Simulation summary

At the DFT-PBEsol level, B1 lead telluride (biaxial ε_∥ = +1.5%, (001) plane) (remark: doubtful) shows a direction-averaged optical dielectric constant of 28.90 and a n_avg (long-wavelength limit, mean over directions) of 5.376. Experiment gives unstrained PbTe (Fm-3m) an electronic permittivity of 32.8 and a refractive index of 5.67 (n_infinity, electronic long-wavelength limit).
At the PET-OMat-S (machine-learned potential) level, trigonal Zn3SeTe2 (P3m1) shows a formation energy from the elements of -0.5 eV/atom.
According to DFT-PBEsol, rock-salt ZnO (Fm-3m) (at 3 GPa) has a direction-averaged hole mass m_h (harmonic mean) of 0.749 m₀, a Hill shear modulus of 73.43 GPa, an E_VRH of 196.4 GPa, an elastic constant C11 of 281.7 GPa and an elastic constant C12 of 160.4 GPa. Experimentally, ZnO (P63mc) at ambient pressure has a hole mass of 0.59 m_e (overall value) and a Young's modulus of 120 GPa (303 K). Experimentally, ZnO (hexagonal, P63mc) at ambient pressure has a shear modulus of 45 GPa (polycrystal, 293 K).
At the DFT (LDA) level, rhombohedral barium titanate (-1.5% uniaxial strain parallel to [0001]) shows a computed band-gap energy of 2.0 eV. Experiment gives BaTiO3 (P4mm) a band gap of 3.3 eV (n-type).
At the RPBE level, MAX-phase Ti2CGe (+0.75% uniaxial strain parallel to [0001]) shows a strain energy of 0.503 meV/atom and a stress along the uniaxial loading direction (positive for tension) of 1.680 GPa.
According to DFT (LDA), rhombohedral strontium nitride chloride (R-3m) has a computed band-gap energy of 1.6 eV.
At the DFT-r2SCAN level, hexagonal calcium metaantimonate (P63/mcm) shows a net magnetic moment μ of 0.0 μ_B/atom.
According to a learned potential, harmonic, on a structure that the potential relaxed and DFT didn't, trigonal TiRuSb2 (P-3m1) (element: Sb) has a lowest zone-center optical phonon frequency (MLIP, imaginary shown as negative) of 145 1/cm, a maximum phonon frequency at Γ from a machine-learned interatomic potential (no NAC) of 243 1/cm, a lowest cell-doubling zone-boundary phonon frequency (MLIP, imaginary modes shown as negative) of 53 1/cm, an imaginary soft-mode frequency from an ML potential (most negative value, 0 if none) of 0 1/cm, a highest phonon wavenumber calculated with a machine-learning force field of 279 1/cm and a MLIP-predicted mean phonon wavenumber of 169 1/cm.
According to DFT-PBEsol, orthorhombic titanium orthosilicate (Cmmm) has an electron effective mass m* of 0.83 m₀.
According to DFT-PBE, cubic Cs3KBr4 (Im-3m) has an average volume per atom of 40 A^3/atom.
According to DFT-HSE06, tetragonal Cu2FeGaTe4 (P-4m2) has a computed band-gap energy of 0.8 eV.
According to RPBE, hexagonal BaAgBi (P63/mmc) has a formation energy from the elements of -0.7 eV/atom.
At the r2SCAN+rVV10 level, monoclinic Ti2O3(C2O4) (P2/m) shows an average volume per atom of 14 A^3/atom.
At the DFT-r2SCAN level, K2NiF4-type rubidium tetrafluorozincate shows a surface energy weighted by Wulff facet area fractions of 0.27 J/m², an area fraction of the dominant facet family in the Wulff shape of 56 %, a flatness of the Wulff construction of 2.24, an elongation of the equilibrium morphology of 1, a sphericity (Wulff construction) of 0.78 and a formation energy of a 5-nanometer particle of -2.812 eV/atom.
At the DFT-HSE06 level, Hf2GeO2 (P-3m1) shows a computed band-gap energy of 0.0 eV.
At the r2SCAN+D4 level, 1T-zirconium disulfide (P-3m1) shows a closest approach in energy of the top valence band to the next lower band around the VBM of 0.07 eV, a smallest principal effective mass of holes of 0.38 m₀, a m_h* along the heaviest direction of 2.47 m₀, a vertical energy spacing from the valence band edge to the next band below of 0.46 eV and an average in-plane hole effective mass of 2.47 m₀.